Computed values

the monoclinic As2Se3 (2 0 1) surface [C2/m] (Se termination above Se and As) was studied in r²SCAN+rVV10, where its surface formation energy equals 0.2 J/m².
When MgSiN2 (wurtzite-derived orthorhombic, Pna21) is measured, the highest zone-centre phonon is 1026 cm⁻¹ (powder, Raman). Within DFT-r2SCAN, chalcopyrite MgSiN2 [I-42d] (remark: without LO-TO splitting) is found to have a highest optical phonon frequency at Γ of 887 1/cm.
tetragonal Ba6Bi3O2 [I4/mmm] was studied in r²SCAN+rVV10, where its density of states at the Fermi level with spin-orbit coupling equals 0.36 per eV per atom.
cubic NpPd7 [Fm-3m] was studied in DFT-PBEsol, where its full-QHA α_V/3 at room temperature (PBEsol) equals 13.1 ×10⁻⁶ K⁻¹ and its fraction of the positive contribution to thermal expansion canceled by modes with negative Grüneisen parameters at room temperature (PBEsol) equals 0.00 %.
Within r²SCAN+rVV10 on a learned potential's paths, Te migration by the vacancy mechanism in rhombohedral Bi2Te3 [R-3m] (charge: -2, path: the easiest that leads in all three directions) is found to have a migration barrier E_m for 3D percolation of 1.35 eV.
Within DFT-r2SCAN, monoclinic Ca2SnO2S2 [C2/m] is found to have a principal component of the electric field gradient at the oxygen site of 8.68 ×10²¹ V/m², an EFG asymmetry parameter η at the O site of 0.04, an unsigned quadrupole coupling constant (QCC) of O of 5.37 MHz, a highest ν_NQR(O) of 1.61 MHz, a principal component of the electric field gradient at the sulfur site of -7.45 ×10²¹ V/m² and an EFG asymmetry parameter η at the S site of 0.28.
tetragonal NdRuAsO [P4/nmm] was studied in DFT-r2SCAN, where its average imaginary part of the interband relative permittivity (800–2500 nm) equals 4.2.
F-43m AlAs(110) on I-42d AgInS2(110), fit 2 was studied in r²SCAN+rVV10, where its ideal work of separation equals 0.79 J/m², its minimum atom–atom separation across the interface equals 2.22 Å and its interface dipole equals -0.24 eV.
triclinic Tl2GaVCl6 [P-1] was studied in DFT-HSE06, where its calculated band gap equals 2.1 eV.
The 193Ir Mössbauer spectrum of Ta2RhIrSn2 [Pm] was studied in DFT-r2SCAN, where its mean isomer shift δ with respect to metallic iridium equals 1.20 mm/s.
Within DFT-r2SCAN, monoclinic Cu2MoO5 [C2/m] is found to have a calculated change in the smallest direct energy gap per unit volumetric strain of 0.44 eV, a logarithmic volume derivative of the magnetic moment of -0.04 and a bulk modulus of 50.9 GPa.
As measured, BaCd2As2 (P-3m1) has a thermal conductivity of 2.83 W/(m K) (polycrystal, 295 K, laser flash). Within r²SCAN+rVV10, CaAl2Si2-type BaCd2As2 (temp. 300 K) is found to have a κ_ph of 3.7 W/mK, a lattice thermal conductivity κ_pure of isotopically pure material of 3.7 W/mK, a lattice contribution to the thermal conductivity with 100 nm grains of 2.2 W/mK, a lattice thermal diffusivity of 2.5 mm²/s, an isochoric heat capacity Cv of 1.48 MJ/(m³ K) and an anharmonic phonon line width in % of frequency (heat-capacity-weighted average) of 2.6.